Within vdW-DF3-opt2, ordered Sc₂Se₁.₇₅S₁.₂₅ (No. 5) is found to have a computed bandgap energy of 0.54 eV. Within M05-2X, Rb2MgIBr3 (Immm) (at 3 GPa) is found to have a computed bandgap energy of 7.31 eV. Within r2SCAN meta-GGA, AgLa₄GeN (No. 63) is found to have a Vzz(N) of 2.38 ×10²¹ V/m², a ηQ(N) of 0.02, an unsigned quadrupole coupling constant (QCC) of N of 1.18 MHz and a highest NQR transition frequency for N of 0.890 MHz. Within r²SCAN + spin-orbit coupling, holes in LaI3 (Cmcm) is found to have a 300 K Seebeck coefficient when doped to 1e+18 carriers per cubic centimeter of 451 μV/K, a 300 K Seebeck coefficient when doped to 1e+19 carriers per cubic centimeter of 258 μV/K, a 300 K Seebeck coefficient when doped to 1e+20 carriers per cubic centimeter of 100 μV/K and a 300 K Seebeck coefficient when doped to 1e+21 carriers per cubic centimeter of 30 μV/K. Within r²SCAN+rVV10, Y6As2TeSe3 (C2/m) is found to have an Y 4d PDOS at EF (states/eV/Y atom) of 0.55, an As 4s PDOS at EF (states/eV/As atom) of 0.003, an As 4p PDOS at EF (states/eV/As atom) of 0.057, a Te 5s PDOS at EF (states/eV/Te atom) of 0.005, a Te 5p PDOS at EF (states/eV/Te atom) of 0.063 and a Se 4p PDOS at EF (states/eV/Se atom) of 0.057. Within r²SCAN+U, La2CuFeO6 (R-3) is found to have a computed bandgap energy of 0.56 eV. Within HSE06 hybrid DFT, zirconium tin nitride (Zr₃SnN₂) (No. 194) is found to have a computed bandgap energy of 0.00 eV. intermetallic Ca₂Rh (No. 140) was studied in optB88-vdW, where its formation energy from the elements equals -0.48 eV per atom. Within r2SCAN meta-GGA, GaAl3N4 (Pm) is found to have an E_hull of 4 meV atom⁻¹, an E_coh of 5.48 eV per atom and a mass per unit volume of 4.03 g cm⁻³. glassy Ge₇Sb₂₅Te₆₈ was studied in r²SCAN+rVV10 (remark: a learned potential made the glass; its conductivities tend to be high), where its minimum thermal conductivity at 300 K (Cahill-Pohl model) equals 0.23 W m⁻¹ K⁻¹, its Cahill-Pohl minimum thermal conductivity at high temperature equals 0.24 W m⁻¹ K⁻¹, its speed of sound (longitudinal) equals 2.23 km/s and its shear sound velocity equals 1.17 km/s. PtP2O6F2 (P-3) was studied in r²SCAN and r²SCAN+rVV10, where its high-frequency dielectric constant equals 3.23, its ionic dielectric constant equals 1.69, its refr. index equals 1.80, its double refraction equals 0.263, its below-gap reflectance equals 0.081 and its αe equals 13.8 Å³ per formula unit. Within r²SCAN with HSE06 band edges, chromium replacing gallium (Cr_Ga) in CuPt-ordered GaAs₀.₅P₀.₅ (No. 160) (Wyck. 3a, frac. coords. 0 0 0) is found to have a number of unpaired spins in charge state +1 of 2, a number of unpaired spins in charge state 0 of 3, a number of unpaired spins in charge state -1 of 4 and a number of unpaired spins in charge state -2 of 5. cerium actinium cobalt oxide (CeAc₂CoO₆) (No. 14) was studied in r²SCAN+U, where its Ce 5d orbital occupancy per atom equals 1.4, its mean energy of the filled cerium 5d states measured from the valence band edge equals -3.16 eV, its Ce 4f orbital occupancy per atom equals 0.9, its mean energy of the filled cerium 4f states measured from the valence band edge equals -1.69 eV, its Co 3d orbital occupancy per atom equals 7.1 and its mean energy of the filled cobalt 3d states measured from the valence band edge equals -2.58 eV. Within r²SCAN+rVV10 and r²SCAN, BaSe2S (P-421m) is found to have a wavenumber ν̃ of the most intense IR line of 124 1/cm, an integrated intensity of the strongest infrared absorption band of 173 km/mol, a total intensity of the IR-active modes of 421 km/mol and a maximum polar LO phonon wavenumber of 365 1/cm. Within WC, strontium lithium antimonide (SrLiSb) (No. 194) is found to have a V/N of 27.4 Å³ per atom. When SrLiSb (Pnma) is measured, the volume is 27.29 Å³/atom (diffraction). intermetallic Cu₃Fe₂Co (No. 6) was studied in PBEsol+DMFT, where its long-time d-shell moment in the paramagnet (maximum over sites) equals 2.074 μB and its largest instantaneous d-electron local moment equals 2.478 μB. V₂GeC (No. 160) was studied in r2SCAN meta-GGA (remark: metallic, and in good metals electrons carry most of the heat), where its κe (Wiedemann–Franz, 300 K) equals 27 W m⁻¹ K⁻¹, its B/G equals 1.81, its speed of sound (longitudinal) equals 7.26 km/s, its transverse speed of sound equals 4.09 km/s, its average speed of sound equals 4.55 km/s, its ΘD equals 597 K and its κph,min equals 1.7 W m⁻¹ K⁻¹. Within HISS, intermetallic HfZrBi (No. 107) is found to have a density of electronic states g(E) within roughly 0.2 eV on either side of the Fermi level of 0.699 states/eV per atom and a mean Fermi speed of 3.052 10⁵ m/s. The (010) face of alpha-MoMnO₄ was studied in r2SCAN meta-GGA, where its surface energy σ equals 0.36 J/m2. Ni₂Se₃O₈ (No. 15) was studied in r²SCAN+U shifted to the HSE06 gap, where its n(589 nm) at 46° from the a axis equals 1.90, its n (E ∥ b, λ = 589 nm) equals 1.92 and its refractive index at 589 nm at 35° to the c axis equals 2.10. Within HSE06 hybrid DFT, the (100) face of intermetallic PdCu₅ (No. 65) (3.7 Å slab) is found to have a computed bandgap energy of 0.00 eV. LiAsF6·H2O (Imma) was studied in r2SCAN meta-GGA, where its V/N equals 10.8 Å³ per atom. intermetallic RhPdPt₆ (No. 123) was studied in r2SCAN meta-GGA, where its modulus of elasticity in shear equals 82.3 GPa, its modulus of elasticity equals 222 GPa, its Poisson coefficient equals 0.35, its mass per unit volume equals 19 g cm⁻³, its K equals 248 GPa and its universal anisotropic index equals 0.63. aluminum nitride (AlN) (No. 160) was studied in HSE06 hybrid DFT, where its computed direct band gap equals 5.56 eV and its computed Eg^SOC equals 5.10 eV. Experimentally, AlN (F-43m) has a smallest direct gap of 5.93 eV (film, spectroscopic ellipsometry). Experimentally, AlN (wurtzite, P63mc) has a band gap of 6.2 eV (300 K, direct). Within r2SCAN meta-GGA, AgAu5Sn6 (C2/m) is found to have a Fermi-level DOS including spin-orbit effects of 0.38 per eV per atom. potassium gadolinium zinc telluride (KGdZnTe₃) (No. 63) was studied in r²SCAN+rVV10, where its CBM effective mass equals 2.20 m₀. ordered YTe₀.₅S₀.₅ (No. 160) was studied in r²SCAN+rVV10, where its bulk elastic modulus equals 82 GPa. CsIr2P2 (I4/mmm) was studied in r²SCAN+rVV10, where its modulus of elasticity in shear equals 51 GPa and its modulus of elasticity equals 125 GPa. Mn₂ScSiC (No. 63) was studied in r2SCAN meta-GGA, where its fractional change in magnetic moment per fractional change in volume equals 1.99 and its K equals 155 GPa. YbAl3(BO3)4 (R32) was studied in r2SCAN meta-GGA, where its density of states effective mass for electrons equals 14 m₀, its effective density of states for electrons at T = 300 K equals 1.4e+21 per cm³, its hole eff. mass equals 24 m₀, its DOS effective mass m*_DOS (holes) equals 11 m₀, its valence-band effective DOS at 300 K equals 9.3e+20 per cm³ and its ΔE to next VB (same spin) equals 0.06 eV. Electrons as charge carriers in strontium silver scandium telluride (SrAgScTe₃) (No. 11) was studied in HSE06 + spin-orbit coupling, where its maximum power factor divided by relaxation time at 300 K equals 4.7 ×10¹⁰ W/(m K² s), its maximum power factor divided by relaxation time at 600 K equals 11 ×10¹⁰ W/(m K² s) and its maximum power factor divided by relaxation time at 900 K equals 16 ×10¹⁰ W/(m K² s). Within r2SCAN meta-GGA, MgAg₂SiS₄ (No. 82) is found to have a 16 component of the elastic stiffness tensor in Voigt notation of 0.4 GPa.